DFT results

With r2SCAN+rVV10 shifted to the HSE06 gap, we obtain for Sr2BaGe3S9 (space group P-1, No. 2) a principal refractive index at 589 nm (axis inclined 34° to c) of 2.29, an index of refraction at 52° to the a-axis for a wavelength of 589 nm of 2.32 and an index of refraction at 38° to the a-axis for a wavelength of 589 nm of 2.35.
Calculations on Pt2NiCr (space group P4/mmm, No. 123) with DFT (r2SCAN) yield an elastic modulus c11 of 333 GPa, an elastic modulus c12 of 170 GPa, an elastic modulus c13 of 165 GPa, an elastic modulus c33 of 311 GPa, an elastic modulus c44 of 138 GPa and an elastic modulus c66 of 154 GPa.
Calculations on SnAuBa (space group Imm2, No. 44) with DFT (r2SCAN) yield a volume per atom of 29.4 Å³/atom.
With r2SCAN+U, we obtain for manganochromite (Cr2MnO4) (temperature: 300 K) a frequency at which the normalised accumulated lattice thermal conductivity reaches 50% of 82 cm-1 and a frequency at which the normalised accumulated lattice thermal conductivity reaches 90% of 254 cm-1.
Calculations on Hg2RbO2 (space group P-1, No. 2) with DFT (r2SCAN) yield an E above hull of 43 meV/atom, a cohesive energy E_c of 2.17 eV atom⁻¹, a density of 7.58 g/cm³ and a heat of formation with spin-orbit effects included of -0.708 eV atom⁻¹.
Calculations on C8H10BrNO (space group P-1, No. 2) with r2SCAN+rVV10 yield a volume per atom of 9.4 Å³/atom. As measured, it has a volume of 10.09 Å³/atom (295 K, diffraction).
With DFT (r2SCAN), we obtain for Bi2ZnF8 (space group C2/m) a static k value of 18.7.
With r2SCAN+rVV10, we obtain for Cs2LiCdBr5 (space group Cmc21) an effective hole mass parallel to a of 1.5 m0 and a m*_h,∥c of 34 m0.
With DFT (r2SCAN), we obtain for SnPdDy (space group Pnma, No. 62) a small-sphere absorption in water over the 400–700 nm range of 18 μm²/μm³ and a small-sphere absorption in water over the 700–1350 nm range of 7.4 μm²/μm³.
Calculations on TlRe3Br10 (space group C2/m) with r2SCAN+rVV10 yield an E above hull of 7 meV/atom, a cohesive energy E_c of 3.46 eV atom⁻¹, a density of 6.55 g/cm³ and a heat of formation with spin-orbit effects included of -0.491 eV atom⁻¹.
With r2SCAN+rVV10, we obtain for chalcostibite CuSbS2 a calculated E_P at the smallest direct gap of 0.14 eV.
Calculations on Bi4CaO9 (space group P2/c, No. 13) with Boltzmann equation in the hybrid HSE06 yield a proportion of lattice thermal conductivity due to interband phonon tunnelling at room temperature (Boltzmann transport, HSE06) of 32.31 %, a κ_L,max/κ_L,min (HSE06, 300 K) of 1.4, a lowest principal lattice thermal conductivity κ_lat at room temperature with the HSE06 hybrid functional of 1.28 W m⁻¹ K⁻¹, a mean relative phonon linewidth at room temperature (HSE06) of 4.4 % and a direction-averaged lattice thermal conductivity κ_lat at room temperature from the HSE06 phonon BTE of 1.45 W m⁻¹ K⁻¹.
Calculations on Be8Ru3Ti (space group P3m1, No. 156) with DFT (r2SCAN) yield a shortest Be–Be distance of 2.12 Å, a d_NN(Ru–Be) of 2.49 Å and a d_NN(Ti–Be) of 2.55 Å.
With r2SCAN + SOC, we obtain for Pt3Pd3Fe2 (space group Pmmm, No. 47) a magneto-crystalline anisotropy energy density K_MCA of 1.12 MJ/m³, a magnetic hardness parameter √(K/(μ₀M_s²)) of 1.26, an upper limit of the energy product of 176 kJ/m³ and a spin contribution to the magnetization of 0.94 T.
With DFT (r2SCAN), we obtain for TiCrSiC3 (space group P3m1, No. 156) a N(E) within ~0.2 eV of E_F of 0.199 states/eV per atom, a spin polarization around the Fermi energy of 92.38 % and a maximum site-projected spin moment of 1.857 μB.
Calculations on MnRbO2(100) surface (space group P-1, No. 2) (top layer Rb, then Rb and Rb, from the bulk band edges) with hybrid DFT (HSE06) yield a surface electron affinity (EA) of -0.67 eV.
With hybrid DFT (HSE06), we obtain for AlAuZr (space group Amm2, No. 38) (remark: doubtful: the cells may differ in a second way, such as a distortion that only some of them made, so their differences needn't come from the stated change) a N(E) within ~0.4 eV of E_F of 0.461 states/eV per atom.
Calculations on Mo2CoS4 (space group C2/c, No. 15) with hybrid DFT (HSE06) yield a calculated lowest direct bandgap of 1.02 eV.
Calculations on NdLaS2F2 (space group P4mm, No. 99) with r2SCAN shifted to the HSE06 gap (remark: 4f levels left out) yield a calculated absorption threshold measured from the band-gap energy of 0.62 eV, an absorption threshold for vertical transitions at α = 10 μm⁻¹ of 4.33 eV, a 589 nm absorption coefficient due to k-conserving transitions of 0.00 per μm and an ideal solar conversion efficiency of a 0.5 micron thick PV cell without phonon-assisted absorption of 6.8 %.
With r2SCAN+rVV10, we obtain for R-3m SrCN2(01-12) on Pnma YCrO3(001) a work of separation W_sep of 1.45 J/m², a shortest nearest-neighbor distance across the interface of 2.39 Å and an interfacial dipole of -1.13 eV.
With DFT (PBEsol), we obtain for ZnHg2Cd2Te5 (space group I-4m2, No. 119) a bulk elastic modulus of 43 GPa.
Calculations on cubic FeNi3(110)/α-B6O(01-12) with r2SCAN+rVV10 yield a shortest nearest-neighbor distance across the interface of 1.85 Å and an interfacial dipole of -0.41 eV.
Calculations on HgAg2GeTe4 (space group I-4, No. 82) with GW (G₀W₀@HSE06) yield a Z_VBM of 0.75 and a CBM quasiparticle weight Z of 0.76.
With DFT (r2SCAN), we obtain for AlMo2W(011) surface (space group Ama2, No. 40) (top layer Mo2Al, then W and, on the other side, top layer Mo, then WMoAl) an avg. surface energy γ_s of 2.98 J/m² and a mean tensile surface stress averaged over in-plane directions of 2.6 N/m.